Calculated properties

Compound, Symmetry, Method, Remark, top zone-centre optical mode [cm^-1], expt.
barium strontium oxide Ba2SrO3, P-3m1, DFT-r2SCAN, without LO-TO splitting, 414, -
barium copper tungsten oxide Ba2CuWO6, I4/mmm, DFT-r2SCAN, without LO-TO splitting, 819, "Ba2CuWO6 (I4/m): highest zone-centre phonon = 836.5 cm⁻¹ (polycrystal, 295 K, Raman)"